La-Co-Sn compound La3Co2Sn7 (Cmmm) / r²SCAN / energy of formation -0.6 eV/atom
rubidium hexafluoromanganate(IV) (Rb2MnF6) (Fm-3m) / r2SCAN+U / net moment 0.3 μB/atom
C13H13FN2O3 (P-1) / r2SCAN+rVV10 / energy above hull 275 meV/atom / cohesive energy 4.93 eV/atom / density 1.45 g/cm³
C20H18N4 (P-1) / LDA / volume 9 Å³/atom; vs lab value: volume = 9.66 Å³/atom (110 K, diffraction)
Ba2Ir3As4 (barium iridium arsenide) (Fmmm) / r²SCAN / resistivity times mean free path along worst axis 48.9 ×10⁻¹⁶ Ω m²
SrNdCuSe2S (Cmcm) / HSE06 (remark: 4f levels left out) / computed band gap 1.8 eV
Rb2NaGaF6 (Fm-3m) / r2SCAN, Reuss's bound at 300 K / Reuss bulk modulus at 300 K by r2SCAN 42.3 GPa
Y7RuBr12 (R-3) / r²SCAN / Curie temperature 39 K / mean field temperature 65 K / Curie Weiss temperature 28 K / magnon bandwidth 216 meV
Fr3TcO3 (francium technetium oxide) (P2_1/m) / r2SCAN+rVV10 / electron mass (along b) 0.58 m_e / electron mass (at 18° from c) 0.60 m_e / electron mass (at 18° from the normal to the bc plane) 0.84 m_e
FeAs3 (iron arsenide) (P-1) / r²SCAN / computed band gap 0.0 eV
PuTeO5 (Pbcm) / r2SCAN+rVV10 / computed least direct gap 1.31 eV / computed band gap with spin-orbit coupling 1.25 eV
Ti-Ru-Al compound Ti5Ru4Al (P4/mmm), (110) slab, 8.7 Å thin film / PBEsol / density of states within about 0.2 eV of the Fermi level 0.777 states/eV per atom
Hf2ZrN2 (hafnium zirconium nitride) (R-3m) / r²SCAN / superconducting gap 0.018 meV / London penetration depth 66 nm / coherence length 4400 nm / Sommerfeld coefficient with phonon enhancement 4.1 mJ/(K² mol of formula units) / states of both spins at Fermi level 0.26 per eV per atom / plasma energy 3.5 eV
non-crystalline Si33.33O66.67, Sn on the Si site, avg. over sites / HSE06 (remark: this method failed its lab check; a learned potential made the glass; HSE06 spreads holes too much in silica) / transition level above valence band (0/-2) 5.72 eV / transition level below conduction band (0/-2) 1.78 eV
C8H6Te2 (P2_1/c) / HSE06+D3(BJ) / computed band gap 2.6 eV
V2Ni4Pt3 (C2/m) / r²SCAN / plasma frequency 2.71 eV / rms Fermi velocity 2.13 ×10⁵ m/s / resistivity times mean free path 15.5 ×10⁻¹⁶ Ω m² / lowest plasma frequency 2.30 eV / highest plasma frequency 3.33 eV / resistivity times mean free path along best axis 11.1 ×10⁻¹⁶ Ω m²